Li4Zr3S8 (space group R-3m) by r²SCAN => crystallographic density Dx 3.02 g/cm3, energy relative to competing phases 36 meV/atom, E_coh per atom 4.84 eV atom⁻¹
CaHgCdF6 (space group P-6) by r2SCAN+rVV10 => calculated bandgap energy 3.09 eV
Hf4O4TeS3 (space group Pmm2) by vdW-DF3-opt2 (remark: doubtful: it includes the strain energy of another functional's geometry) => E − E(I4mm order, 57% unlike pairs) 9.778 meV/atom
YRuGa5 (space group P4/mmm) by HSE06 => lowest ω_opt(Γ) (< 0 if imaginary) 84.43 cm⁻¹
MnPo (space group F-43m) by HSE06+D3 => largest atomic magnetic moment 4.50 μ_B, net magnetization 0.00 T, FM stabilisation energy against the most favourable competing order -55 meV per magnetic atom
La3MgN (space group Pm-3m) by r²SCAN => formation energy per atom -0.71 eV atom⁻¹
NaBiCu2F8 (space group I422) by r2SCAN+U => fluorine 2p occupation number per atom 5.7, occupied F 2p band centre relative to the VBM -2.74 eV
Zn3SnF8 (space group Cm) by r²SCAN => E_hull 102 meV/atom, E_coh per atom 3.67 eV atom⁻¹, crystallographic density Dx 4.16 g/cm3, formation energy E_f calculated with spin–orbit coupling (SOC) -2.440 eV atom⁻¹
LaRu2SiAs (space group I4mm), neutral Ru vacancy, 25-atom cell, from the pure elements by r²SCAN => E_form 1.78 eV
La3Y3InGa2Ge3 (space group C2) by r²SCAN => formation energy per atom -0.83 eV atom⁻¹
ordered Mg0.25Hg0.75S (space group R3m), biaxially strained by +2.4% in the (0001) plane by BLYP+D3(BJ) => volume 26.3 A^3/atom
LaCu2Al4Si (space group Pmm2) by r²SCAN => ρ(300 K) for 8 nm × 8 nm wire (r2SCAN, SOC-corrected where applicable) 28.4 uOhm cm, electron transport relaxation time τtr at 300 K (Drude model, r2SCAN, incl. any SOC correction) 18.8 fs, Ziman resistivity ρe-ph at T = 77 K (r²SCAN plus SOC correction, if any) 2.08 uOhm cm, unscreened free-carrier plasma energy (r2SCAN meta-GGA, any SOC correction included) 4.16 eV, temperature coefficient of resistivity (TCR) due to electron-phonon scattering at 300 K 0.378 % per K, r2SCAN electrical resistivity anisotropy ratio (max/min, including any SOC correction) 6.40
Dy2SnS5 (space group Pbam), 300 K by r²SCAN => κph ∥ a 2.6 W/(m·K), lattice thermal conductivity along [010] 3.6 W/(m·K), phonon thermal conductivity parallel to c 4.6 W/(m·K)
Mg4YAg (space group Pmma), (001) surface, 22.9 Å film by r²SCAN => calculated bandgap energy 0.00 eV
Ti6AuGa5 (space group Immm) by r²SCAN => titanium 3d occupation number per atom 2.9, normalized first moment of the occupied Ti 3d projected density of states about EF -1.56 eV, gold 5d occupation number per atom 9.5, normalized first moment of the occupied Au 5d projected density of states about EF -5.46 eV, gallium 4s occupation number per atom 1.1, normalized first moment of the occupied Ga 4s projected density of states about EF -6.95 eV
Cu2HfTe3 (space group C2/m), uniaxial [100] strain of -1.2% by BEEF-vdW => volume 25.6 A^3/atom; vs measured: unstrained Cu2HfTe3 (C2/m): volume 24.42 Å³/atom (diffraction)
MgVF6 (space group P-1) by r2SCAN+U => rms atomic displacement of magnesium per Cartesian direction at 0 K 0.052 Å, rms atomic displacement of vanadium per Cartesian direction at 0 K 0.039 Å, rms atomic displacement of fluorine per Cartesian direction at 0 K 0.065 Å
Cu2Au6Al (space group Fmmm) by r²SCAN => interband part of Im ε(ω) at a photon energy of 0.5 eV 89, interband part of Im ε(ω) at a photon energy of 0.75 eV 39, interband part of Im ε(ω) at a photon energy of 1 eV 21, interband part of Im ε(ω) at a photon energy of 1.25 eV 12, interband part of Im ε(ω) at a photon energy of 1.5 eV 8.0, interband part of Im ε(ω) at a photon energy of 2 eV 4.7
Bi2InSe4Cl (space group C2/m) by PBEsol (remark: doubtful) => average electronic part of the relative permittivity 13.81, polarization-averaged long-wavelength refractive index 3.716
Ni3Pd5 (space group P4/mmm) by r²SCAN => L* value 86, color coordinate a* 1, b* value 4, chroma C* 4
Ta2RuSi2 (space group P4/mbm) by HSE06 => calculated Eg (with SOC) 0.00 eV
CdAlBiTe (space group R3m) by HSE06 + SOC => Seebeck coefficient along a at zero doping and T = 300 K -72 uV/K, Seebeck coefficient along a at zero doping and T = 600 K -57 uV/K, Seebeck coefficient along a at zero doping and T = 900 K -57 uV/K, c-axis Seebeck coefficient αc (undoped, T = 300 K) -195 uV/K, c-axis Seebeck coefficient αc (undoped, T = 600 K) -148 uV/K, c-axis Seebeck coefficient αc (undoped, T = 900 K) -128 uV/K
Hf3Cr2Ga6 (space group Pmmn) by r²SCAN => incompressibility 112 GPa
perovskite TbVO3 (space group Pnma) by r2SCAN+U (remark: 4f moments left out) => largest atomic magnetic moment 1.47 μ_B, net magnetization 0.00 T, FM stabilisation energy against the most favourable competing order -27.5 meV per magnetic atom; vs measured: ordered moment 7.89 μB (single crystal, for Tb, 9.5 K, single-crystal neutron diffraction)